First-principles data

formula, space group, case, functional, remark, formation energy [eV atom⁻¹], lab value
InTa3O9, P2_1/m, -, r2SCAN, -, -2.82, -
C6H10Cl4N4Pd, P-1, -, MACE-MPA-0 (machine-learned potential), doubtful: it includes the strain energy of another functional's geometry, -0.24, -
YMoN3, C2/c, -, r2SCAN, -, -1.12, -
Na3Sc3ZrS8, R-3m, -, r2SCAN, -, -1.98, -
Ca0.108Mg0.892O, Fm-3m, random mixed crystal, r2SCAN, -, -2.95, -
Ba3Cu2O5, Cmcm, -, r2SCAN+U, -, -2.09, -
TlGaSiO4, P31c, -, r2SCAN, -, -2.24, -
Zr2TiTe6, C2/m, -, MACE-MPA-0 (machine-learned potential), doubtful: it includes the strain energy of another functional's geometry, -0.83, -
alpha-InCl, P2_13, -, optB86b-vdW, -, -0.98, formation enthalpy = -186 kJ/mol (cubic)
Eu2ZnCoO2Se2, P3m1, -, r2SCAN, -, -1.93, -
orthorhombic LaFeO3, -, -, HSE06, -, -2.73, formation enthalpy = -1351 kJ/mol (compiled experimental thermochemistry)
Au3IrOF4, Cmmm, -, r2SCAN, -, -0.78, -